Experimental results

| formula | volume of the unit cell [Å³], experimental |
|---|---|
| C6H4O5N2 (P212121, Z = 4, 293 K, diffraction) | 722.1 |
| ScMnSi (Fe2P type, P-62m, Z = 3, X-ray diffraction) | 143.5 |
| C5H11PO6 (P-1, Z = 2, 100 K, diffraction) | 418.1 |
| GdCo5 (hexagonal, P6/mmm, 6 atoms per cell) | 84.92 |